First-principles data

r2SCAN meta-GGA gives the (11-20) surface of CaLa2SnO6 in R-3 a surface IP of 5.7 eV. r2SCAN+U gives pyrochlore V$_2$Dy$_2$O$_7$ (remark: has imaginary modes) a most negative vibrational frequency of the lattice of -172 1/cm and a high-frequency edge of the phonon DOS of 765 1/cm. r2SCAN meta-GGA gives CuSc$_2$Ge in #11 an electron occupation of the 4p subshell per germanium atom of 3.6 and a normalized first moment of the occupied Ge 4p projected density of states about E$_F$ of -2.75 eV. r2SCAN meta-GGA predicts that Ba2AgPtO6 in I4/m has a ratio of bulk modulus to shear modulus of 3.27, a longitudinal speed of sound of 4.28 km s⁻¹, a sound velocity v$_T$ (shear mode) of 2.00 km s⁻¹, an average acoustic velocity of 2.25 km s⁻¹, a Debye temperature θ$_D$ of 274 K and a minimum phonon thermal conductivity of 0.77 W/m-K. HSE06 hybrid DFT predicts that CeC$_2$ (cerium dicarbide) in #139 has an atomic volume of 14 A^3/atom. Experimentally, it has a volume of 16.21 Å³/atom (diffraction). r2SCAN meta-GGA predicts that the (111) surface of ScMgPt2 in Fm-3m has a work function of 3.9 eV. RS-DDH+SOC predicts that PbZrO$_3$ (lead zirconium oxide) in #38 ([100], [010] shear strain component = +3%) has a computed energy gap of 3.7 eV. r2SCAN+rVV10 predicts that melt-quenched amorphous Sn$_{0.74}$Si$_{0.1}$Al$_{0.09}$W$_{0.07}$O$_{2.02}$ (remark: a learned potential made the glass; this method failed its lab check; its conductivities tend to be low) has a 100 K thermal conductivity by the Allen-Feldman (AF) method of 0.376 W/m-K, a 150 K thermal conductivity by the Allen-Feldman (AF) method of 0.497 W/m-K, a 200 K thermal conductivity by the Allen-Feldman (AF) method of 0.580 W/m-K, a 250 K thermal conductivity by the Allen-Feldman (AF) method of 0.638 W/m-K, a 400 K thermal conductivity by the Allen-Feldman (AF) method of 0.732 W/m-K and a 500 K thermal conductivity by the Allen-Feldman (AF) method of 0.761 W/m-K. r2SCAN meta-GGA gives Au$_6$YSi$_2$ in #123 an abs. cross section per particle volume (small sphere in water, 400–700 nm) of 18 μm²/μm³ and an abs. cross section per particle volume (small sphere in water, 700–1350 nm) of 5.0 μm²/μm³. r2SCAN+rVV10 predicts that CsSBr$_2$ in #5 has a m$_e$* of 9.00 m_e. r2SCAN meta-GGA predicts that Ga$_4$InNi in #11 has an orbital-resolved DOS at E$_F$ for Ni 3d (eV⁻¹ per Ni atom) of 0.32, an orbital-resolved DOS at E$_F$ for In 5s (eV⁻¹ per In atom) of 0.11, an orbital-resolved DOS at E$_F$ for In 5p (eV⁻¹ per In atom) of 0.21, an orbital-resolved DOS at E$_F$ for Ga 4s (eV⁻¹ per Ga atom) of 0.081 and an orbital-resolved DOS at E$_F$ for Ga 4p (eV⁻¹ per Ga atom) of 0.21. r2SCAN+rVV10 with HSE06 band edges predicts that a vacancy on the tellurium sublattice in ZnCd$_2$MgTe$_4$ in #82 has a zero-phonon energy for hole capture at a centre of charge +1 of 1.26 eV, a reorganization energy for hole capture by the q = +1 defect of 1.18 eV, a mean phonon energy ħω for hole capture at q = +1 of 11 meV, a lower bound on the Huang–Rhys factor S for hole capture in charge state +1 of 106.2 and a classical activation energy for non-radiative capture of a hole by the defect with charge +1 of 0.00 eV. r2SCAN meta-GGA gives Na$_2$CaP$_2$O$_7$ (disodium calcium diphosphate) in #2 a stiffness matrix element C$_{44}$ of 19.8 GPa, a stiffness matrix element C$_{55}$ of 25.7 GPa, a stiffness matrix element C$_{66}$ of 37.3 GPa, a stiffness matrix element C$_{14}$ of -2.4 GPa, a stiffness matrix element C$_{15}$ of -1.8 GPa and a stiffness matrix element C$_{16}$ of -2.7 GPa. HSE06 hybrid DFT gives Si$_{35}$C$_{37}$ in #156 a ΔE$_f$ of -0.2 eV atom⁻¹. r2SCAN + SOC gives ZrCoAs2 in P4/nmm an orbital magnetic moment of cobalt with spins along c of 0.040 μ_B. r2SCAN+U predicts that WCoSmNaO$_6$ in #4 has a high-frequency edge of the phonon DOS of 883 1/cm, a highest zone-center longitudinal optical phonon frequency of 880 1/cm, a phonon band centre of 335 1/cm, an equivalent Debye temperature for the first phonon frequency moment of 642 K, a largest gap in the vibrational density of states (VDOS) of 19 1/cm and an E$_{ZPE}$ of 62.2 meV per atom. r2SCAN meta-GGA gives In$_7$Pt$_2$Ca in #139 an interband part of Im ε(ω) at a photon energy of 0.5 eV of 76, an interband part of Im ε(ω) at a photon energy of 0.75 eV of 44, an interband part of Im ε(ω) at a photon energy of 1 eV of 42, an interband part of Im ε(ω) at a photon energy of 1.25 eV of 34, an interband part of Im ε(ω) at a photon energy of 1.5 eV of 27 and an interband part of Im ε(ω) at a photon energy of 2 eV of 20. r2SCAN meta-GGA gives IrAg$_6$F$_{12}$ in #148 an electronic density of states N(E$_F$) with SO coupling of 0.38 per eV per atom. r2SCAN meta-GGA predicts that Th2Ru2Tl in Cmmm has an electron occupation of the 6s subshell per thallium atom of 1.4, a normalized first moment of the occupied Tl 6s projected density of states about E$_F$ of -6.88 eV, an electron occupation of the 6p subshell per thallium atom of 1.9 and a normalized first moment of the occupied Tl 6p projected density of states about E$_F$ of -1.87 eV. GFN1-xTB (tight binding) predicts that PbGe$_8$Si$_3$ in #156 (remark: without LO-TO splitting) has an ω$_{max}$(Γ) of 371 1/cm. PET-MAD-S 1.6 (machine-learned potential) gives CoTiSi in #189 ([11$\bar{2}$0] axis strained uniaxially by +1.2%) a minimum optical phonon frequency ω$_{min}$ at the Γ point (imaginary modes negative) of 75.53 1/cm. HSE06 hybrid DFT predicts that a (100)-oriented surface of AlIn$_2$As$_3$ in #119 (outermost layer AlIn2As3, subsurface AlIn2As3, from the bulk band edges) has a conduction band minimum below the vacuum level of 4.2 eV. r2SCAN meta-GGA gives PdNiZr$_4$ in #124 a ΔE$_f$ of -0.4 eV atom⁻¹. r2SCAN meta-GGA gives UNiSrSe$_3$ in #63 a J$_s$ of 0.16 T. r2SCAN+rVV10 gives C$_5$H$_4$O$_3$ in #14 an atomic volume of 9 A^3/atom. In the lab, it shows a volume of 10.32 Å³/atom (293 K, diffraction). r2SCAN+rVV10 gives NpYK$_2$Se$_4$ in #10 a computed smallest direct band-gap energy E$_g$,dir of 0.72 eV. HSE06 hybrid DFT predicts that a nitrogen-for-sulfur substitution in Mg$_2$SeS in #166 (remark: further charges may be stable) has an acceptor level (0/-) above E$_v$ of 0.04 eV and an acceptor level (0/-) below E$_c$ of 2.85 eV. HSE06 hybrid DFT gives BiInBa$_2$P in #11 a computed energy gap of 0.0 eV. r2SCAN+U gives ZrCrO$_4$ in #13 a computed smallest direct band-gap energy E$_g$,dir of 0.73 eV. r2SCAN+U gives Pd$_3$NiK$_2$F$_{12}$ in #1 an E_above_hull of 59 meV per atom and a calculated density of 3.77 g/cm^3. DFT (PBEsol) gives MgCa$_3$ in #221 a minimum optical phonon frequency ω$_{min}$ at the Γ point (imaginary modes negative) of 122.0 1/cm. DFT (PBEsol) gives Cu$_3$YP$_2$ in #164 a minimum optical phonon frequency ω$_{min}$ at the Γ point (imaginary modes negative) of 110.3 1/cm.